formula & space group & system & functional & remark & result & measured \\
\hline
BaBi$_2$O$_4$ & C2/m & mobile holes (h⁺) & HSE06 with spin–orbit coupling & - & thermopower S with 1e+18 carriers/cm³ at 900 K 783 μV K⁻¹; thermopower S with 1e+19 carriers/cm³ at 900 K 584 μV K⁻¹; thermopower S with 1e+20 carriers/cm³ at 900 K 386 μV K⁻¹; thermopower S with 1e+21 carriers/cm³ at 900 K 185 μV K⁻¹ & - \\
BaMg$_8$Zn$_4$ & I4/mmm & (110) surface plane & r2SCAN meta-GGA & - & adsorption energy of the undissociated CH$_4$ molecule with the r²SCAN meta-GGA -0.14 eV & - \\
HfNCl & R-3m & - & r2SCAN+rVV10 & - & monolayer EA 4.30 eV; single-layer thickness (outermost atoms, center to center) 6.22 Å; strain ε of the layer when freed from the bulk 0.0 %; interlayer spacing in the crystal 9.22 Å; closest atomic contact between neighboring layers 3.65 Å & - \\
LaAuZn$_2$In & I$\bar{4}$m2 & - & r2SCAN meta-GGA & - & Fermi-level density of states 0.68 per eV per atom & - \\
Mn$_5$Ga$_2$Al & I4/mmm & - & r2SCAN meta-GGA & - & G 62 GPa & - \\
CaSiN2 & I-42d & - & r2SCAN meta-GGA & signs depend on the cell's orientation & linear EO (Pockels) coefficient r$_{63}$ -3.13 pm/V; linear EO (Pockels) coefficient r$_{41}$ -1.69 pm/V & - \\
GeSb$_2$Te$_4$ & R3m & mobile holes (h⁺) & HSE06 with spin–orbit coupling & - & thermopower S with 1e+18 carriers/cm³ at 600 K 44 μV K⁻¹; thermopower S with 1e+19 carriers/cm³ at 600 K 64 μV K⁻¹; thermopower S with 1e+20 carriers/cm³ at 600 K 98 μV K⁻¹; thermopower S with 1e+21 carriers/cm³ at 600 K 39 μV K⁻¹ & - \\
NbP(101) deposited on InN(10$\bar{1}$0) & - & - & r2SCAN+rVV10 & - & shortest distance across the interface 1.76 Å; interface dipole (ID) 0.20 eV & - \\
BaYCuTe$_3$ & Cmcm & - & r2SCAN+rVV10 & - & atomic volume 30.9 A^3/atom & volume = 30.44 Å³/atom (diffraction) \\
K$_2$HfSb$_2$O$_6$ & P$\bar{3}$m1 & - & r2SCAN with spin–orbit coupling & - & magnitude of the valence-band spin splitting 0.00 meV; valence-band spin-splitting coefficient α 0.00 eV Å; spin-splitting energy ΔE (CB) 0.00 meV; conduction-band spin-splitting coefficient α 0.00 eV Å & - \\
Ge/In0.0625Al0.8125Ga0.125As on GaAs(110) & - & - & HSE06 with spin–orbit coupling & - & valence band offset (first layer relative to the second layer) 1.07 eV; calculated band gap E$_g$ of the first layer 0.711 eV; calculated band gap E$_g$ of the second layer 1.90 eV & - \\
Li2Sr4Al2Ta2ON8 & P21/c & - & r2SCAN meta-GGA & - & formation energy relative to the convex hull 4 meV per atom; E$_{coh}$ per atom 5.44 eV/atom; density 5.35 g cm⁻³; ΔH$_f$ (incl. SOC) -1.517 eV/atom & - \\
C2/c Lu2SiO5(11-1) on Pnma Ca2Si(001) & - & - & r2SCAN+rVV10 with HSE06 band edges & - & valence band offset (film relative to the substrate) -4.88 eV; conduction band offset (film relative to the substrate) 0.96 eV & - \\
V$_2$Co$_2$Zn & P4/mbm & - & r2SCAN meta-GGA & - & Bader partial charge averaged over V sites 1.00 e; Bader partial charge averaged over Co sites -0.95 e; Bader partial charge averaged over Zn sites -0.10 e & - \\
HfTa$_3$Ga$_2$ & Fmm2 & - & r2SCAN meta-GGA & - & mean imaginary part of the interband dielectric function from 800 to 2500 nm 29 & - \\
P63/mmc WS2(0001) on P-3m1 Mg3Sb2(10-11) & - & - & r2SCAN+rVV10 & - & work of separation W$_{sep}$ 0.348 J/m2; shortest distance across the interface 2.70 Å; interface dipole (ID) 0.341 eV & - \\
Sr$_2$AgGe$_3$ & Fmmm & - & r2SCAN meta-GGA & - & free-carrier plasma frequency 1.62 eV; root-mean-square Fermi velocity 4.35 ×10⁵ m/s; interconnect figure of merit ρλ 83.3 ×10⁻¹⁶ Ω m²; ħω_p,min 1.29 eV; maximum Drude plasma frequency 1.93 eV; resistivity–mean free path product along the best axis 61.7 ×10⁻¹⁶ Ω m² & - \\
Y$_3$Pd$_4$Ge$_4$ & Immm & - & r2SCAN meta-GGA & - & mean atoms-in-molecules (AIM) basin volume for Y 15.2 Å³; mean atoms-in-molecules (AIM) basin volume for Pd 19.7 Å³; mean atoms-in-molecules (AIM) basin volume for Ge 20.2 Å³ & - \\
ScTe4 & P4/mcc & - & r2SCAN+rVV10 & - & ε$_1$ at 633 nm 8.3; imaginary part of the dielectric function at 633 nm 16 & - \\
YLaAgCu & F$\bar{4}$3m & - & PET-OMat-S (machine-learned potential) & - & lowest zone-center optical phonon frequency (negative if imaginary) 60.57 cm-1 & - \\
Au$_2$AgIn$_2$Sn & P$\bar{4}$m2 & (001) biaxial strain, ε = -1.5% & rMS-RPBEl & - & density of states within about 0.2 eV of the Fermi energy 0.344 states/eV per atom; half-trace of the in-plane stress tensor (compression negative) -0.766 GPa & - \\
SrLa$_2$Cu$_2$O$_6$ & I4/mmm & - & r2SCAN shifted to the HSE06 gap & - & zero-frequency electronic refractive index 2.29; high-frequency dielectric constant 5.25; real part of the complex refractive index at 589 nm 2.45; long-wavelength Δn 0.339; optical birefringence at 589 nm 0.496; constringence 8.6 & - \\
lacunar spinel GaTa$_4$Se$_8$ & - & - & r2SCAN meta-GGA & - & free-carrier plasma frequency 1.28 eV; root-mean-square Fermi velocity 1.52 ×10⁵ m/s; interconnect figure of merit ρλ 48.2 ×10⁻¹⁶ Ω m² & - \\
amorphous Ge34As30Te22Se14 & - & - & r2SCAN+rVV10 & a learned potential made the glass & constant-volume specific heat (harmonic approximation, 100 K) 0.205 J/g·K; constant-volume specific heat (harmonic approximation, 150 K) 0.243 J/g·K; constant-volume specific heat (harmonic approximation, 200 K) 0.261 J/g·K; constant-volume specific heat (harmonic approximation, 250 K) 0.270 J/g·K; constant-volume specific heat (harmonic approximation, 300 K) 0.276 J/g·K; constant-volume specific heat (harmonic approximation, 400 K) 0.281 J/g·K & - \\
Ag$_2$Au$_5$Zn$_5$ & C2/m & - & r2SCAN meta-GGA & - & R at λ = 450 nm 70 %; R at λ = 550 nm 73 %; R at λ = 633 nm 78 %; R at λ = 650 nm 79 % & - \\
TlHg$_3$F$_7$ & C2/m & - & r2SCAN meta-GGA & - & per-atom electron population of the occupied Tl(6s) states 1.9; occupied Tl 6s band center relative to the valence band maximum -1.91 eV; per-atom electron population of the occupied Tl(6p) states 0.4; occupied Tl 6p band center relative to the valence band maximum -2.99 eV; per-atom electron population of the occupied Hg(5d) states 9.9; occupied Hg 5d band center relative to the valence band maximum -4.24 eV & - \\
CaHPO$_4$ & P1 & - & r2SCAN shifted to the HSE06 gap & - & direct absorption onset at α = 1 μm⁻¹ 8.20 eV; calculated onset–gap separation (E$_{onset}$ − E$_{gap}$) 0.82 eV; direct absorption onset at α = 10 μm⁻¹ 8.88 eV; absorption coefficient at 589 nm from direct transitions 0.00 per μm; ideal solar cell efficiency for a 0.5 μm thick absorber with direct absorption only 0.0 % & - \\
Sr$_3$Mn$_2$ZrO$_9$ & P$\bar{3}$m1 & - & HSE06 hybrid DFT & - & calculated E$_{gap}$ 3.13 eV & - \\
LaMoO4 & Cmcm & - & r2SCAN+U & - & highest lattice vibrational frequency 897 cm-1; ⟨ω$_{ph}$⟩ 335 cm-1; Debye characteristic temperature from the first moment of the phonon spectrum 643 K; largest phonon band gap 31 cm-1; zero-point energy correction 62.3 meV per atom; isochoric specific heat capacity (298 K) 0.392 J/g·K & - \\
InGa$_7$Sb$_8$ & F$\bar{4}$3m & (110) surface plane, Ga$_4$Sb$_4$ termination above InGa$_3$Sb$_4$, from the bulk band edges & HSE06 hybrid DFT & - & surface ionization energy 4.79 eV & - \\
Na2OsO4 & P-62m & - & r2SCAN meta-GGA & - & formation energy relative to the convex hull 10 meV per atom; E$_{coh}$ per atom 4.61 eV/atom; density 6.06 g cm⁻³; ΔH$_f$ (incl. SOC) -1.529 eV/atom & - \\
CsLiS & P6$_3$/mmc & - & GGA-PBEsol & - & lowest zone-center optical phonon frequency (negative if imaginary) 45.21 cm-1; mean electronic dielectric constant ε$_∞$ 4.038; lattice thermal conductivity (κ$_{xx}$ + κ$_{yy}$ + κ$_{zz}$)/3 at room temperature 2.353 W/(m K); phonon thermal conductivity κ$_{ph}$ in the plane normal to c at room temperature 2.616 W/(m K); c-axis component of the lattice thermal conductivity tensor at room temperature 1.826 W/(m K); average lattice thermal conductivity of the isotopically pure crystal at room temperature 2.387 W/(m K) & - \\